Simulation summary

CsSO₃F (P2₁/c) | r²SCAN | vibrational free energy at 50 K: 76 meV atom⁻¹ | vibrational free energy at 100 K: 70 meV atom⁻¹ | vibrational free energy at 200 K: 51 meV atom⁻¹ | vibrational free energy at 298 K: 24 meV atom⁻¹ | vibrational free energy at 600 K: -93 meV atom⁻¹ | vibrational free energy at 1000 K: -299 meV atom⁻¹
NdIr2 (Fd-3m) | vdW-DF3-opt2 | V/N: 18.6 A^3/atom; vs experiment: volume = 18.33 Å³/atom (diffraction)